formula & symmetry & case & method & remark & result & observed \\
\hline
BBe4 & P4/nmm, #129 & - & revTPSS & - & heat of formation 0.00 eV per atom & formation enthalpy = -18.8 kcal/mol (298 K) \\
Au3InPd4 & I4/mmm, #139 & - & r²SCAN & - & electron-phonon resistivity at 300 K 4.9 μΩ cm & - \\
Na4O4Ti & P-1, #2 & p-type conduction & r²SCAN+SOC & The holes are so heavy that they may hop rather than move in bands, which the calculation assumes & Seebeck coefficient α for a doping density of 1e+18/cm³ at 300 K 816 uV/K; Seebeck coefficient α for a doping density of 1e+19/cm³ at 300 K 618 uV/K; Seebeck coefficient α for a doping density of 1e+20/cm³ at 300 K 419 uV/K; Seebeck coefficient α for a doping density of 1e+21/cm³ at 300 K 222 uV/K & - \\
BaPbSn2O6 & Amm2 & - & revTPSS & doubtful & reciprocal of the direction-averaged inverse hole effective mass 1.302 mₑ & - \\
AsSb2Te3Y6 & C2/m, #12 & - & r²SCAN+rVV10 & - & E_F-referenced center of mass of the occupied As 4s partial DOS -11.50 eV; 4p orbital population per As atom (occupied states) 3.9; E_F-referenced center of mass of the occupied As 4p partial DOS -3.43 eV; 5s orbital population per Te atom (occupied states) 1.6; E_F-referenced center of mass of the occupied Te 5s partial DOS -12.59 eV; 5p orbital population per Te atom (occupied states) 4.6 & - \\
BaH4MgNi & P213, #198 & - & r²SCAN & - & calculated E_g 1.77 eV & - \\
AsB2P & P-4m2, #115 & - & r²SCAN & without LO-TO splitting & highest Γ-point phonon frequency 765 cm^-1 & - \\
NbSe2Br2 & C2/m & electrons & HSE06+SOC & - & maximum PF/τ at 300 K 38 ×10¹⁰ W/(m K² s); maximum PF/τ at 600 K 59 ×10¹⁰ W/(m K² s); maximum PF/τ at 900 K 67 ×10¹⁰ W/(m K² s) & - \\
F-43m ZnTe(110) on Fm-3m NaBr(100) & - & - & r²SCAN+rVV10 with HSE06 band edges & - & valence band offset E_v(ZnTe) − E_v(NaBr) 2.26 eV; conduction band offset E_c(ZnTe) − E_c(NaBr) -1.05 eV & - \\
Sr2IrCuGa4 & Amm2 & - & r²SCAN & - & shortest Cu–Ga distance 2.49 Å; shortest Ir–Ga distance 2.55 Å; shortest Sr–Ir distance 3.09 Å; shortest Sr–Cu distance 3.11 Å & - \\
S4SrY2 & Pnma, #62 & - & r²SCAN & - & largest eigenvalue of κ_lat (r2SCAN, phonon BTE, T = 300 K) 3.96 W/m·K & - \\
GeN3P & P21, #4 & - & r²SCAN & - & average Ge Bader charge 2.23 e; average P Bader charge 3.62 e; average N Bader charge -1.95 e & - \\
CaIS2Sb & C2/m, #12 & - & r²SCAN+rVV10 & - & electron band mass 0.47 mₑ & - \\
Ga2NiRu(100) surface & P4/mmm, #123 & terminated by RuGa over NiGa & r²SCAN & - & electron work function 4.77 eV & - \\
SrAg2GaSi & I4mm & - & r²SCAN & - & crystallographic density D_x 6.355 g/cm3; average nearest-neighbor distance 2.686 Å; a-axis lattice constant 4.492 Å; cell length c 10.39 Å; mean Si-site bond distance (CN = 5) 2.558 Å & - \\
SrMn6O11 & Cmc21 & at 300 K & r²SCAN+U & - & median mean free path (MFP) of heat-conducting phonons 21 nm; thermal-conductivity-weighted median phonon group velocity 3.4 km/s; thermal-conductivity-weighted median phonon lifetime 6.0 ps & - \\
Pr4S12Si3 & R3c, #161 & - & r²SCAN & 4f levels left out & hull distance 14 meV atom⁻¹; crystallographic density D_x 3.98 g/cm3 & density = 4.21 g/cm³ (rhombohedral, calculated from X-ray cell) \\
Ge2HgLa6S14 & P3, #143 & - & r²SCAN & - & 5d orbital population per La atom (occupied states) 1.7; 4f orbital population per La atom (occupied states) 0.2; occupied La 4f band centre relative to the VBM -1.47 eV; 5d orbital population per Hg atom (occupied states) 9.9; occupied Hg 5d band centre relative to the VBM -6.38 eV; 4s orbital population per Ge atom (occupied states) 1.2 & - \\
FO4PPu & Pnma, #62 & - & r²SCAN+U & - & calculated E_g 1.72 eV & - \\
Ag7In & Fm-3m, #225 & - & r²SCAN & metallic, and in good metals electrons carry most of the heat & electronic thermal conductivity from the Wiedemann–Franz law at 300 K 170 W/m·K; B/G ratio 3.35; longitudinal speed of sound 3.71 km/s; transverse speed of sound 1.71 km/s; mean sound velocity v_m 1.93 km/s; θ_Debye 220 K; κ_min 0.58 W/m·K & - \\
InAs/In0.3125Al0.6875As0.875Sb0.125 on InAs0.25P0.75(001) & - & - & HSE06+SOC & - & conduction band offset E_c(In0.3125Al0.6875As0.875Sb0.125) − E_c(InAs) 0.915 eV; valence band offset E_v(InAs) − E_v(In0.3125Al0.6875As0.875Sb0.125) 0.216 eV; calculated band gap E_g of InAs 0.318 eV; calculated band gap E_g of In0.3125Al0.6875As0.875Sb0.125 1.45 eV & - \\
NaSc3Se4 & P63/mmc, #194 & - & r²SCAN+rVV10 & - & atomic volume 21.5 Å3/atom & - \\
Sb2SrTe4 & Cmcm, #63 & - & r²SCAN+rVV10 & - & average Sr Bader charge 1.48 e; average Sb Bader charge 0.70 e; average Te Bader charge -0.72 e & - \\
AgNiS3Sb & P212121, #19 & Te at the Sb position, in the growth limit that most favours this defect & r²SCAN with HSE06 band edges & - & formation energy (E_F = E_g/2) 1.32 eV & - \\
C2SeSnTi4 & P-6m2, #187 & - & PBEsol+DMFT & - & largest screened d-shell local moment in the paramagnetic phase 0.099 μ_B; maximum instantaneous local moment of a d shell 1.575 μ_B; mass enhancement m*/m 1.120 & - \\
Y3HfZr2N6 & C2/m & - & r²SCAN & - & shear modulus μ 158 GPa; Young's modulus of elasticity 382 GPa; ν 0.21; crystallographic density D_x 7.54 g/cm3; bulk modulus B 218 GPa; universal anisotropic index 0.04 & - \\
IrNb2Ti8 & C2/m, #12 & - & r²SCAN & - & g(E_F) 1.04 per eV per atom & - \\
beta-GaS & P63/mmc, #194 & ε_[11-20] = +0.75%, uniaxial & r²SCAN0 & - & calculated E_g 3.32 eV & unstrained GaS (beta polytype, hexagonal, P63/mmc): band gap = 2.59 eV (77 K) \\
Al4In2Y3 & C2/m, #12 & - & r²SCAN & - & small-sphere absorption in water over the 400–700 nm range 12 μm²/μm³; small-sphere absorption in water over the 700–1350 nm range 5.0 μm²/μm³ & - \\
Ba3S2Se & P-3m1, #164 & - & r²SCAN+rVV10 & - & C11 76.5 GPa; C12 24.4 GPa; C13 32.8 GPa; C33 68.0 GPa; C44 34.7 GPa; C14 11.9 GPa & - \\
Al7Pd4Y3 & C2/m, #12 & - & r²SCAN & - & C11 172 GPa; C12 83.1 GPa; C13 63.0 GPa; C22 178 GPa; C23 89.9 GPa; C33 163 GPa & - \\
Nb2MoSn & P42/mmc & - & r²SCAN & - & plasma frequency 2.3 eV; rms electron speed at E_F 0.28 ×10⁶ m/s; logarithmic average phonon frequency ω_log 19 meV; coupling-weighted RMS phonon energy 22 meV; product λ⟨ω²⟩ of electron-phonon coupling strength and mean-square phonon energy 280 meV²; median phonon energy weighted by α²F(ω)/ω 21 meV & - \\